Compound & Symmetry & System & Theory & Remark & Result & measured \\
\hline
F4MgMn & C2/c, no. 15 & (001) surface plane, t_film = 3.6 Å & HSE06 & - & surface ionization potential (IP) 7.9 eV & - \\
Cu2SnBr6 & R-3 & at 4 GPa & rVV10 & - & lowest Γ-point phonon frequency excluding acoustic modes (imaginary reported as negative) 39.62 1/cm & - \\
ZrSiO4 (100)/WSe2 (0001) & - & - & r2SCAN+rVV10 & - & work per unit area to separate the interface into two free surfaces 0.37 J/m^2; shortest interfacial contact distance 3.04 Å; interface dipole Δ 0.13 eV & - \\
wurtzite AsIn & - & Nb_In center, sublattice concentration 1/18 & PBE0-1/3 & doubtful & theoretical largest energy gap near the Fermi level 1.587 eV; total spin magnetic moment of the cell 2 Bohr magnetons & AsIn (wurtzite, P63mc): band gap 0.48 eV (nanostructure, 10 K, polarized photocurrent spectroscopy) \\
MgNTiZr2 & P4/mmm, no. 123 & - & r²SCAN & - & largest spin magnetic moment in an atom-centered sphere 0.31 Bohr magnetons & - \\
MnNa2Te2 & Ibam, no. 72 & - & r2SCAN+rVV10 shifted to the HSE06 gap & - & refractive index in the long-wavelength limit 2.33; optical dielectric constant 5.44; n at 589 nm 2.53; double refraction at long wavelengths 0.086; birefringence value (Δn) at λ = 589 nm 0.112; νd 7.8 & - \\
CaP & P-62m, no. 189 & - & r²SCAN & - & maximum e33 over all directions 0.09 C m⁻²; maximum longitudinal piezoelectric strain coefficient 1.4 pC/N; highest shear-mode piezoelectric charge coefficient 2.8 pC/N; magnitude of the piezoelectric charge constant under hydrostatic pressure 0.0 pC/N; maximum longitudinal piezoelectric voltage coefficient 15.6 mV m/N; highest thickness coupling coefficient k_t² 0.1 % & - \\
wurtzite ZnO & P63mc & N on O's site next to interstitial Zn & HSE06 & the host may rearrange around N_O(+3) & association energy (Fermi energy at the valence band edge, positive means attraction) -1.14 eV & - \\
LiSbO3 & Pnna & at 300 K & r²SCAN & - & intragrain lattice thermal conductivity along a for a grain size of 100 nm 3.9 W/mK; lattice thermal conductivity along the b axis within a single 100 nm grain 3.1 W/mK; lattice thermal conductivity along the c axis within a single 100 nm grain 4.0 W/mK & - \\
HfTeO5 & C2/c & at 300 K & r²SCAN & - & frequency ω at which the normalized cumulative κL reaches 50% 85 1/cm; frequency ω at which the normalized cumulative κL reaches 90% 184 1/cm & - \\
Br6Fr2KSc & Fm-3m, no. 225 & - & r2SCAN+rVV10 & - & electron occupation of the 3p subshell per potassium atom 6.0; potassium 3p band centre (filled states only, valence band top at zero) -11.70 eV; electron occupation of the 3d subshell per scandium atom 1.5; electron occupation of the 4p subshell per bromine atom 5.6; bromine 4p band centre (filled states only, valence band top at zero) -1.11 eV & - \\
AlPdRh & I4mm, no. 107 & - & r²SCAN & - & mean Bader charge on rhodium atoms -1.22 e; mean Bader charge on palladium atoms -0.87 e; mean Bader charge on aluminum atoms 2.09 e & - \\
TiCu/GaP (110) & - & - & r2SCAN with HSE06 band edges & this method failed its lab check & barrier height ΦBn 1.22 eV; barrier height ΦBp 1.01 eV & - \\
C13H4O2S5 & P-1, no. 2 & - & r2SCAN+rVV10 & - & theoretical smallest direct gap 0.77 eV & - \\
Ba2CoSeO6 & Fm-3m & - & PBEsol & - & mean density of states in a window of roughly ±0.2 eV centred on EF 0.572 states/eV per atom; spin polarization near the Fermi level -88.49 %; largest on-site spin moment 2.525 Bohr magnetons & - \\
SrPd2 (100)/InGa3N4 (010) [wurtzite (11-20)] & - & - & r2SCAN+rVV10 & - & shortest interfacial contact distance 2.11 Å; interface dipole Δ -0.84 eV & - \\